Calculated properties

formula, space group, case, theory, remark, calculated band gap [eV], experiment
ScGa2Sn, P4/mmm, -, r2SCAN, -, 0.00, -
ScNi, Pm-3m, -, PBEsol, -, 0.00, -
SiO2, C2, -1.6% biaxial strain in the (010) plane, r2SCAN, -, 6.47, unstrained SiO2 (phase not stated): band gap 9.0 eV (300 K)
ZnFeTi(PO4)3, R3c, -, HSE06, -, 4.16, -
BaSr2SnSeS3, Cm, -, r2SCAN+rVV10, -, 1.62, -
AuAlSn, P42/mmc, 1 + 1 superlattice, LDA+SOC, -, 0.00, -
orthorhombic SrPbO3, -, r2SCAN-optimized structure, QSGW, -, 2.28, band gap 1.76 eV (optical)
Sc2Te3, Fddd, -, HSE06 with spin-orbit coupling, -, 0.25, -
SnGe, P3m1, at 4.5 GPa, HSE12s, -, 0.00, -
In2GaAl2As5, I-4m2, in the unit cell of In2GaAl2P5, r2SCAN+D3(BJ)-ATM, -, 1.52, -
Bi3SbS6, Cmc21, -, r2SCAN+rVV10, -, 1.31, -
Ag5Pb3Zn8In(AsO4)12, C2, -, HSE06, -, 1.26, -
monoclinic Lu4Al2O9, -, -, HSE06, -, 5.83, -
Ag8Se, I4/mmm, -, HSE06, -, 0.00, -
rock-salt LaSe, -, -, HSE06, -, 0.00, "band gap 0 eV (NaCl type, a metal, no gap)"
orthorhombic CuGeO3, -, "uniaxial strain ∥ [010]: -1.5%, transverse dimensions constant", TPSSh, not the ground state, 1.90, "unstrained CuGeO3 (orthorhombic chain germanate, Pmma): band gap 3.5 eV (optical absorption)"
AgAs2, Pca21, -, HSE06, -, 1.03, -
BaSr2NiO4, C2/c, -, r2SCAN50, -, 6.87, -
C6H6BClO2, P21/c, -, r2SCAN+rVV10, -, 3.96, -
MgCdCl4, C2/m, -, r2SCAN+rVV10, -, 4.60, -
GdGa0.75Al0.25O3, Pnma, random solid solution, HSE06, -, 6.13, -
Cs5P5Se12, P-4, -, rev-vdW-DF2, -, 1.26, optical gap 2.17 eV (approximate absorption edge)
Hf3S, P6322, -, LDA, -, 0.00, -
Sn2GeSiO8, Cmmm, -, HSE06, -, 3.45, -
TiNi2Pt, P4/mmm, (001) in-plane biaxial strain of +3%, N12-SX, -, 0.00, -
Bi7Cu16TaO32, C2, -, HSEsol, -, 1.36, -
Ba2AgP, R3m, -, HSE06, -, 1.18, -
YSc2AlN4, R3m, -, RS-DDH, -, 1.04, -
Sb8O8Te3S, P4/mmm, -, HSE06, -, 0.00, -
Ba3Ti3O6(BO3)2, P-62m, -, r2SCAN, -, 2.64, -
Ra4SrO5, I4/m, -, DD-r2SCANH, -, 4.35, -
Ni3TeSe, P21/m, -, HSE06, -, 0.00, -